Ca₃ZnGe₃ [C2/m, no. 12]; r²SCAN; formation energy per atom -0.67 eV atom⁻¹
La3RuIn [Fmmm]; PET-OMat-S (machine-learned potential); formation energy per atom -0.35 eV atom⁻¹
SrMg2Au2Sn2 [R-3m]; optB88-vdW (remark: doubtful: it includes the strain energy of another functional's geometry); formation energy per atom -0.55 eV atom⁻¹
TaRh2Al5 [Cm]; PET-OMAD-S (machine-learned potential); formation energy per atom -0.48 eV atom⁻¹
GaN; r2SCAN+rVV10; formation energy per atom -0.71 eV atom⁻¹; vs observed: formation enthalpy = -100 kJ/mol, or -0.54 eV/atom
TaRu₅ [P6̄2m, no. 189]; r²SCAN; formation energy per atom -0.10 eV atom⁻¹
NiIn₂GeO₆ [P1, no. 1]; r2SCAN+U; formation energy per atom -1.76 eV atom⁻¹
Lu2VAsO8 [I-4m2]; PBEsol; formation energy per atom -2.74 eV atom⁻¹
LiNi2As2 [I4/mmm]; PBEsol; formation energy per atom -0.38 eV atom⁻¹
YAl₆ [P4/nbm, no. 125]; r²SCAN; formation energy per atom -0.18 eV atom⁻¹
PdGeS [Pca2₁, no. 29]; r²SCAN; formation energy per atom -0.49 eV atom⁻¹
Li₄IrO₄ [C2/m, no. 12]; r²SCAN (remark: not the ground state); formation energy per atom -1.55 eV atom⁻¹
CrN [Pnma, no. 62]; RPA@r2SCAN; formation energy per atom -0.54 eV atom⁻¹; vs observed: CrN (fcc, Fm-3m): formation enthalpy = -123.5 kJ/mol (298 K)
A15 Zr3Au [Pm-3n]; MACE-MPA-0 (a learned potential that was trained on PBE), at its own relaxed structure and not DFT's; formation energy per atom -0.35 eV atom⁻¹
Nb₂WSi₃C₆ [P3m1, no. 156]; r²SCAN; formation energy per atom -0.04 eV atom⁻¹
LaY₃Lu₄O₁₂ [Pm, no. 6]; WC (remark: doubtful: it includes the strain energy of another functional's geometry); formation energy per atom -3.66 eV atom⁻¹
VHf₂Pt₂S₁₀ [P3̄m1, no. 164]; LDA (remark: doubtful: it includes the strain energy of another functional's geometry); formation energy per atom -1.06 eV atom⁻¹
BaSrPd₂Zn₂ [P3̄m1, no. 164]; r2SCAN+SOC; formation energy per atom -0.56 eV atom⁻¹
La₂MnGe₃ [Pmm2, no. 25]; r²SCAN; formation energy per atom -0.72 eV atom⁻¹
Ba2Pd3Ag14 [R-3m]; r²SCAN; formation energy per atom -0.18 eV atom⁻¹
SrTi₂H₆ [P1̄, no. 2]; r²SCAN; formation energy per atom -0.54 eV atom⁻¹
W₃VCrN₅ [R3m, no. 160]; r²SCAN (remark: not the ground state); formation energy per atom -0.36 eV atom⁻¹
NbMoO4 [P-421m]; r2SCAN+U; formation energy per atom -2.60 eV atom⁻¹
Al2WO6 [P-31m]; LDA (remark: doubtful: it includes the strain energy of another functional's geometry); formation energy per atom -2.99 eV atom⁻¹
CdAt₂ [I4̄2d, no. 122]; r2SCAN+SOC; formation energy per atom -0.46 eV atom⁻¹
Fr₃BAs₂ [C2/c, no. 15]; r2SCAN+rVV10; formation energy per atom -0.48 eV atom⁻¹
Li2TlScI6 [R3]; r2SCAN+rVV10; formation energy per atom -1.22 eV atom⁻¹
MoPtSe2Te2 [P-3m1]; r²SCAN (remark: doubtful: it includes the strain energy of another functional's geometry); formation energy per atom -0.27 eV atom⁻¹
TbCu4Ag [F-43m]; r²SCAN; formation energy per atom -0.24 eV atom⁻¹
ScFeGe [P6̄2m, no. 189]; r²SCAN; formation energy per atom -0.57 eV atom⁻¹
RhNi₃Se₈ [P3̄m1, no. 164]; r²SCAN (remark: doubtful: it includes the strain energy of another functional's geometry); formation energy per atom -0.36 eV atom⁻¹
Tl3InV2Cl9 [C2/m]; r2SCAN+U+rVV10; formation energy per atom -1.27 eV atom⁻¹